LuBiTe (space group P4/nmm) was studied in r2SCAN+rVV10, where its volume equals 28.3 Å³ per atom.
MoAg (space group Pmma) was studied in PET-OMAD-S (machine-learned potential), where its volume equals 15.8 Å³ per atom.
Within r²SCAN, PdPb2 (space group Fm-3m) is found to have a volume of 25.6 Å³ per atom. In experiments on PdPb2 (I4/mcm), the volume is 22.95 Å³/atom (diffraction).
MoTc2Ge (space group Fm-3m) was studied in r²SCAN, where its volume equals 14.4 Å³ per atom.
sodium trifluoroberyllate (NaBeF3) (space group C2/c) was studied in r2SCAN+rVV10, where its volume equals 10.8 Å³ per atom.
LiSc3Al3Si2 (space group P-62m) was studied in r²SCAN, where its volume equals 17.1 Å³ per atom.
Within GGA-PBEsol, vacancy-ordered double perovskite cesium chlorostannate is found to have a volume of 30.8 Å³ per atom. Experimentally, Cs2SnCl6 (Fm-3m) has a volume of 30.97 Å³/atom (diffraction).
CaMg2 (space group P63/mmc) was studied in GGA-PBE, where its volume equals 28.3 Å³ per atom. When it is measured, the volume is 28.62 Å³/atom (diffraction).
Hf5CN4 (space group I4/m) was studied in GGA-PBE, where its volume equals 11.9 Å³ per atom.
Within PET-OMAD-S (machine-learned potential), Lu3InP (space group Pm-3m) is found to have a volume of 25.9 Å³ per atom.
Within r²SCAN, PdAs (space group Fm-3m) is found to have a volume of 17.5 Å³ per atom.
CsScI3 (space group P63/mmc) was studied in r2SCAN+rVV10, where its volume equals 39.5 Å³ per atom.